1. Sn₂Sr₃O₇ in Cmcm: r2SCANh magnetization M 0.00 Bohr magnetons per atom
2. Sn₂BeMgP₄ in I4̄, at 300 K: r2SCAN meta-GGA 50% quantile of the κ_L-weighted phonon frequency distribution 49 1/cm, 90% quantile of the κ_L-weighted phonon frequency distribution 103 1/cm
3. Sn4PbSeTe4 in Cm: DFT (PBEsol) average volume per atom 30.5 Å³/atom
4. V₃SnBr₈ in R3̄m: HSE06 hybrid DFT theoretical smallest direct gap 3.25 eV, theoretical energy gap including spin-orbit interaction 3.20 eV
5. Zr5H8 in I4/m: r2SCAN meta-GGA ε_2 at 3 eV excluding the intraband (Drude) term 10, ε_2 at 5 eV excluding the intraband (Drude) term 6.9
6. NiP₂TeO₈ in P1̄: r2SCAN+U shifted to the HSE06 gap direct-transition absorption onset at α = 1 × 10⁴ cm⁻¹ 5.01 eV, theoretical absorption onset relative to the band gap 0.19 eV, direct-transition absorption onset at α = 10 × 10⁴ cm⁻¹ 5.66 eV, direct optical absorption coefficient α at λ = 589 nm 0.00 per μm, limiting efficiency of a 0.5-micrometre-thick solar cell based on the direct absorption spectrum 0.0 %
7. SnMgN₂ in Pna2₁: r2SCAN meta-GGA Fröhlich α (electrons) 0.428, electron-polaron binding energy E_b 35 meV, m*_pol (electron) 0.20 m₀, hole–LO-phonon Fröhlich coupling α_h 1.14, h⁺ polaron binding energy 95 meV
8. GaBeNS in R3m, temperature: 300, grain: 20: r2SCAN meta-GGA lattice thermal conductivity along the c axis at 300 K (BTE, r2SCAN) 33.89 W/(m·K)
9. UO2Cl2·H2O in P21/m: r2SCAN+rVV10 hole effective mass at 2° from the a axis 4.2 m₀, effective mass of holes in the b direction 6.0 m₀, hole effective mass at 2° from the normal to the ab plane 43 m₀
10. ScTi3 in Pmm2: r2SCAN meta-GGA θ_CW 74 K
11. Al₃Fe₄Mo in P4/mmm: r2SCAN meta-GGA formation enthalpy -0.14 eV/atom
12. Cu₃YbBa₂O₇ (010) surface in Pmmm, Ba₂YbO₃ termination above Cu₃O₄: r2SCAN meta-GGA electron work function 2.55 eV
13. In₅Y₃O₁₂ in Ia3̄d: r2SCAN meta-GGA number of 4d electrons per yttrium atom in filled states 1.1, centroid of the occupied Y 4d PDOS (E_VBM = 0) -2.44 eV, number of 5s electrons per indium atom in filled states 0.5, centroid of the occupied In 5s PDOS (E_VBM = 0) -4.44 eV, number of 5p electrons per indium atom in filled states 0.7, centroid of the occupied In 5p PDOS (E_VBM = 0) -2.64 eV
14. delafossite GaCuO₂, -0.8% uniaxial strain along [0001]: r2SCAN meta-GGA average volume per atom 10.9 Å³/atom [lab value: unstrained GaCuO2 (R-3m): volume 11.32 Å³/atom (diffraction)]
15. BeO(101̄0) with a WS₂(0001) overlayer, coincidence cell 3: r2SCAN+rVV10 separation work 0.381 J/m², smallest cross-interface atomic separation 3.13 Å, dipole-induced potential shift at the interface 0.107 eV
16. VCaKCl₆ in P3̄1c: r2SCAN+U+rVV10 magnetization M 0.22 Bohr magnetons per atom